When K2TlPuBr6 in P21/c is calculated with r²SCAN+U, the computed band gap is 1.96 eV.

When Ba2IBr3 in P-4m2, No. 115 is calculated with LAK, the computed band gap is 4.47 eV.

We ran evGW@r²SCAN on In2Sc3GaN6 in Pm, No. 6 and found that its computed band gap is 2.53 eV.

We ran HSE on EuCoOSe in P6_3mc, No. 186 and found that its computed band gap is 0.79 eV.

We ran r²SCAN on TlFeVSe3 in P2_1/m, No. 11 and found that its computed band gap is 0.49 eV.

We ran r²SCAN on HfPt7 in I4/mmm and found that its computed band gap is 0.00 eV.

We ran DD-r²SCANH with spin-orbit coupling on Tl4As2O7 in C2/c, No. 15 and found that its computed band gap is 3.83 eV.

When MgCdZn2O4 in Pm, No. 6 is calculated with r²SCAN, the computed band gap is 1.22 eV.

When AgSnMnTe3 in P2_1/m, No. 11 is calculated with r²SCAN, the computed band gap is 0.00 eV.

When NbPd2 in Immm, No. 71 (under 6 GPa pressure) is calculated with HSE, the computed band gap is 0.00 eV.

When LaBiO3 in C2/c, No. 15 is calculated with HSE, the computed band gap is 4.31 eV.

We ran CAM-B3LYP on Cd3ZnS3Te in P3m1 (+2% uniaxial strain along [11-20], other dimensions held) and found that its computed band gap is 3.09 eV.

We ran r²SCAN on Li2MgNi3H9 in P-3m1, No. 164 and found that its computed band gap is 0.00 eV.

We ran r²SCAN on Ba2NdBiO6 in C2/m, No. 12 (remark: 4f levels left out) and found that its computed band gap is 2.55 eV.

When C7H6ClNO in P21/c is calculated with HSE, the computed band gap is 3.99 eV.

When La2TeO6 in P2/c, No. 13 is calculated with r²SCAN, the computed band gap is 3.02 eV. Experimentally, La2TeO6 (P212121) has an optical gap of 4.3 eV (roughly, at an unstated temperature, from a diffuse-reflectance Tauc plot, on a powder).

We ran HSE12s on Mg2Ge3 in C2/m, No. 12 and found that its computed band gap is 0.00 eV.

We ran HSE on Co2Si-type Ni2Ge and found that its computed band gap is 0.00 eV.

When HfTiSnS6 in Cm, No. 8 is calculated with HSE06+D3(BJ), the computed band gap is 1.36 eV.

When LiScF4 in I4_1/a, No. 88 is calculated with HSE, the computed band gap is 8.85 eV.

We ran LDA (VWN) on OsRuP4 in P2/m and found that its computed band gap is 0.57 eV.

We ran r²SCAN+U+rVV10 on AgCrF6 in P-1, No. 2 and found that its computed band gap is 0.69 eV.

When Cu2CdSiSe2Te2 in Fmm2 (on the lattice of Cu2ZnSiSe2Te2) is calculated with HSE, the computed band gap is 1.32 eV.

When MgZnTe2 in I-42d, No. 122 is calculated with HSE, the computed band gap is 2.79 eV.